compound & symmetry & system & theory & remark & maximum zone-center phonon frequency (no LO-TO splitting) [1/cm] & experiment \\
\hline
AgPN2 & I-42d & at 4 GPa & r2SCAN & without LO-TO splitting & 1119 & - \\
GeIn2S5Sn & R3m, no. 160 & - & r2SCAN+rVV10 & without LO-TO splitting & 315 & - \\
PbS4Te2Zn5 & Cm, no. 8 & on the lattice of HgZn5S4Te2 & HSE06 & without LO-TO splitting & 331 & - \\
Pd4Se & P-421c & - & PET-OMAD-S (machine-learned potential) & without LO-TO splitting & 234 & - \\
OS2SbY & P4/nmm, no. 129 & - & LDA & without LO-TO splitting & 549 & - \\
calomel (ClHg) & - & - & revPBE+D3 & without LO-TO splitting & 260 & highest zone-centre phonon 275 cm⁻¹ (Raman scattering) \\
BaSrCuAs2 (barium strontium copper arsenide) & Cmc21, no. 36 & +3% shear strain between [001] and [010] & r2SCAN & doubtful: it relaxed to a cell whose proportions differ from the given one's by over 8%; without LO-TO splitting & 225 & - \\
Al2SSe3Tl2 & P3m1, no. 156 & -3% biaxial strain in the (0001) plane & optPBE-vdW & without LO-TO splitting & 389 & - \\
Ca2ZnP2 (calcium zinc phosphide) & Cmc21, no. 36 & - & r2SCAN & without LO-TO splitting & 302 & - \\
HfS & I41md & on the lattice of TiS & PBEsol & without LO-TO splitting & 438 & - \\
ZnTlAs3O6 & R3 & - & PBEsol & without LO-TO splitting & 773 & - \\
double perovskite Cs2NaFeCl6 & Fm-3m & - & r2SCAN+rVV10 & without LO-TO splitting & 295 & highest zone-centre phonon 299.7 cm⁻¹ (single crystal, 110 K, polarised Raman scattering) \\